Values from experiment

Task: give the experimental result for FeCo2Si (Fm-3m, Z = 4).
Answer: unit cell volume 181 Å³

Q: What unit cell volume has been measured for NiHf2 (I4/mcm, 12 atoms per cell)?
A: 216 Å³.

Q: What unit cell volume has been measured for ZnSe2 (pyrite, Pa-3, 12 atoms per cell, synthesized under high pressure)?
A: 249 Å³.

Q: What unit cell volume has been measured for SnS2 (CdI2 type, P-3m1, 3 atoms per cell)?
A: 66 Å³.

Task: give the experimental result for In2VO5 (orthorhombic, Pnma, 32 atoms per cell, single crystal, 293 K, single-crystal x-ray diffraction).
Answer: unit cell volume 374 Å³

Q: What unit cell volume has been measured for Mg3La (probably Fe3Al type (D0_3), Fm-3m, Z = 4, originally reported as B32 structure)?
A: 423 Å³.

Q: What unit cell volume has been measured for PbSe (NaCl type, Fm-3m, Z = 4, 300 K)?
A: 230 Å³.

Q: What unit cell volume has been measured for Y3Ru2Ge3 (Cmcm, Z = 4, single crystal, single-crystal X-ray diffraction)?
A: 636 Å³.

Task: give the experimental result for Er2Ge2O7 (L2 type, tetragonal, P41212, 44 atoms per cell, X-ray diffraction).
Answer: unit cell volume 567 Å³

Task: give the experimental result for Ti3Pt (Pm-3n, Z = 2, diffraction).
Answer: unit cell volume 127 Å³

Task: give the experimental result for Ti3Pd (A15, Pm-3n, Z = 2).
Answer: unit cell volume 129 Å³

Task: give the experimental result for BaSi2O5 (Pnma, 32 atoms per cell, diffraction).
Answer: unit cell volume 482 Å³